First-principles data

Cs₃Sb₂Br₃Cl₆ [P3̄m1, No. 164] was studied in r2SCAN+rVV10, where its energy above hull (E_hull) equals 13 meV per atom, its cohesive energy equals 3.03 eV/atom, its density equals 3.78 g/cm3 and its energy of formation including the spin-orbit interaction equals -1.574 eV/atom. Fm-3m K2PtCl6(111) on P63mc BeO(10-10) was studied in r2SCAN+rVV10 with HSE06 band edges, where its valence band step from BeO to K₂PtCl₆ equals 0.701 eV and its conduction band step from BeO to K₂PtCl₆ equals -5.97 eV. hafnium rhodium boride (Hf₂Rh₆B) [Fm3̄m, No. 225] was studied in r2SCAN, where its DOS(EF) equals 0.61 per eV per atom. the Sr-Pt-Au-Ga compound Sr₂PtAuGa₁₂ [I4/mmm, No. 139] (with the lattice vectors of Sr₂PtAuAl₁₂) was studied in PET-OMAD-S (machine-learned potential), where its stiffness matrix element C44 equals 24.62 GPa, its ν (Hill average) equals 0.341, its longitudinal sound velocity vl (polycrystalline) equals 3.361 km/s, its isotropic aggregate VS equals 1.649 km/s and its Debye temperature ΘD from the average sound velocity equals 203.2 K. Within r2SCAN+rVV10, C₁₀H₈BrN [P2₁/c, No. 14] is found to have a C 2p electron count per atom (filled states) of 2.8, a centre of gravity of the occupied C 2p states with respect to the top of the valence band of -5.41 eV, a H 1s electron count per atom (filled states) of 0.6, a centre of gravity of the occupied H 1s states with respect to the top of the valence band of -6.73 eV, a N 2p electron count per atom (filled states) of 4.1 and a centre of gravity of the occupied N 2p states with respect to the top of the valence band of -5.87 eV. Within r2SCAN, K2Cr2HAsO10 [P32] is found to have a K 3p electron count per atom (filled states) of 6.0, a centre of gravity of the occupied K 3p states with respect to the top of the valence band of -10.35 eV, a Cr 3d electron count per atom (filled states) of 3.9, a centre of gravity of the occupied Cr 3d states with respect to the top of the valence band of -3.30 eV, a H 1s electron count per atom (filled states) of 0.3 and a centre of gravity of the occupied H 1s states with respect to the top of the valence band of -7.01 eV. Within r2SCAN, CaSO₄ [P3₁21, No. 152] is found to have an ε∞ (r2SCAN) of 2.62. Experiment gives CaSO4 (anhydrite, Cmcm) an electronic permittivity of 2.5 (polycrystal, at optical frequencies). the Ca-Pt-In compound Ca₂PtIn₆ [P3̄m1, No. 164] was studied in r2SCAN, where its average partial charge on calcium by Bader partitioning equals 1.37 e, its average partial charge on platinum by Bader partitioning equals -1.35 e and its average partial charge on indium by Bader partitioning equals -0.23 e. Within PBEsol, calcium zinc oxide (CaZnO₂) [Pmmn, No. 59] is found to have a maximum distance from Zn to its first-shell neighbors of 2.331 Å. ordered Ga₀.₄Al₀.₆P₀.₈As₀.₂ [Imm2, No. 44] (P = 4 GPa) was studied in r2SCAN (remark: without LO-TO splitting), where its maximum zone-center phonon frequency (no LO-TO splitting) equals 488 cm-1. CdCl2-type CdBr₂ [R3̄m, No. 166] was studied in r2SCAN+rVV10, where its mean Bader atomic volume of cadmium equals 16.8 Å³ and its mean Bader atomic volume of bromine equals 34.6 Å³. Within r2SCAN, SiP₂O₇ [P2₁/c, No. 14] is found to have a vibrational free energy F_vib at T = 50 K of 109 meV per atom, a vibrational free energy F_vib at T = 100 K of 109 meV per atom, a vibrational free energy F_vib at T = 200 K of 105 meV per atom, a vibrational free energy F_vib at T = 298 K of 96 meV per atom, a vibrational free energy F_vib at T = 600 K of 42 meV per atom and a vibrational free energy F_vib at T = 1000 K of -80 meV per atom. Within r2SCAN+rVV10, the Ni₂Si(100)/Cu₂CdSiSe₄(010) interface is found to have a minimum distance across the interface d_min of 2.25 Å and an interfacial dipole shift of -0.12 eV. Within r2SCAN, the Y-Pd-Al compound Y₃Pd₁₂Al [P4/mmm, No. 123] is found to have an electric field gradient (EFG) Vzz at aluminum nuclei of -0.58 ×10²¹ V/m², a (Vxx − Vyy)/Vzz at the Al site of 0.00, an Al quadrupolar coupling constant CQ (absolute value) of 2.04 MHz and a highest ν_NQR(Al) of 0.612 MHz. Within r2SCAN, molybdenum iron boride (MoFeB₂) [Amm2, No. 38] is found to have an interband ε2 at 0.5 eV of 27, an interband ε2 at 0.75 eV of 26, an interband ε2 at 1 eV of 39, an interband ε2 at 1.25 eV of 40, an interband ε2 at 1.5 eV of 34 and an interband ε2 at 2 eV of 23. Within r2SCAN, ordered Mg₁.₅Zn₀.₅Ga [Cmmm, No. 65] is found to have an interband ε2 at 3 eV of 11 and an interband ε2 at 5 eV of 1.9. Within r2SCAN, a randomly substituted solid solution of Cu₀.₆₂₅Ag₀.₃₇₅GaS₂ [I4̄2d, No. 122] is found to have a mixing energy of 13.1 meV per atom, an alloy interaction parameter of 0.223 eV per shared site, a density of 4.52 g/cm3 and a relative volume of mixing ΔV_mix/V_Vegard of -0.1 %. Within MACE-MPA-0 (machine-learned potential), the Mg-Pt-Pd compound MgPt₅Pd₂ [I4/mmm, No. 139] is found to have a formation energy of -0.31 eV/atom. A (001)-oriented surface of niobium cobalt silicide (NbCoSi) [P4/nmm, No. 129] (6.2 Å thick) was studied in PBEsol, where its WF equals 3.59 eV. A dilute Co solute in Y3Cu4Ge4 [Immm] was studied in r2SCAN (remark: it replaces Cu; with a chemical potential of -0.33 eV for the replaced atom), where its solution enthalpy referenced to the pure solute element equals 0.01 eV. Within r2SCAN, Al₂InP₂As [P3m1, No. 156] is found to have a calculated minimum direct band gap of 1.644 eV. lead telluride (PbTe) [P6₃/mmc, No. 194] was studied in r2SCAN+rVV10, where its average partial charge on lead by Bader partitioning equals 0.75 e and its average partial charge on tellurium by Bader partitioning equals -0.75 e. the Y-Zn compound YZn [Pnma, No. 62] was studied in r2SCAN, where its log-log slope of magnetic moment versus volume equals -0.57 and its B equals 62.0 GPa. In the lab, YZn (Pm-3m) shows a bulk modulus of 64.2 GPa (single crystal, from single-crystal elastic constants). the Ba-Pd-Au-Ga compound BaPdAuGa₂ [P4/nmm, No. 129] was studied in r2SCAN, where its L* (CIELAB colour) equals 86, its a* equals -2, its CIE b* equals 12 and its C* value in CIELAB color space equals 12.